DFT results

formula & symmetry & system & method & remark & volume per atom [Å3/atom] & expt. \\
\hline
Np₂CsO₇ & P2/m, no. 10 & - & r2SCAN & - & 18.6 & - \\
Al₁₀RhCuNi₈ & I4/mmm, no. 139 & +1.5% biaxial strain in the (001) plane & PBEsol & - & 12.1 & - \\
Cu₂MgP₄ & Fddd, no. 70 & - & r2SCAN & - & 16.6 & - \\
AlNiIrMn & Pmmm, no. 47 & - & HISS & doubtful: it relaxed to a cell whose proportions differ from the given one's by over 8% & 13.2 & - \\
ordered TaMo₁.₅W₀.₅ & Cmmm, no. 65 & - & EAM (force field) & - & 16.4 & - \\
SrAs3 & C2/m & - & SevenNet-l3i5 (machine-learned potential) & - & 26.6 & - \\
In₂CuSrGe & I4mm, no. 107 & - & rev-vdW-DF2 & - & 23.2 & - \\
ScGe & Cmcm, no. 63 & - & PBEsol & - & 18.6 & - \\
Cd₃Mg₂Ba & P4/mmm, no. 123 & - & HSE06 & - & 26.6 & - \\
GaHgBr₄ & P1̄, no. 2 & - & rev-vdW-DF2 & - & 31.2 & - \\
GaAl₃Se₂S₂ & Pm, no. 6 & - & r2SCAN+D3(BJ) & - & 23.3 & - \\
MgTe & P3̄m1, no. 164 & - & PET-OMat-S+D3(BJ) (machine-learned potential) & - & 31.8 & MgTe (P63mc): volume = 33.00 Å³/atom (diffraction) \\
PbZrBa₂O₆ & I4/m, no. 87 & - & LDA & - & 14.7 & - \\
Ga₂Ge₃Bi₅ & P1, no. 1 & - & r2SCAN+rVV10 & - & 31.2 & - \\
Cu₃PtSc₄ & P4/mmm, no. 123 & - & r2SCAN & - & 17.1 & - \\
ZnHf₄O₂S & P6̄m2, no. 187 & - & r2SCAN & - & 14.8 & - \\